Simulation summary

## ordered Ga0.5Al1.5O3 [Cm]
HSE06 results
calculated band gap: 5.7 eV
lab value: Ga0.5Al1.5O3 (alloy, R-3c): band gap 7.88 eV (film, XPS energy-loss onset)

## NaSbS2 [Pna21]
HSE06+D3 results
calculated band gap: 1.5 eV
lab value: NaSbS2 (monoclinic, C2/c): band gap 1.73 eV (powder, 300 K, UV-Vis diffuse reflectance)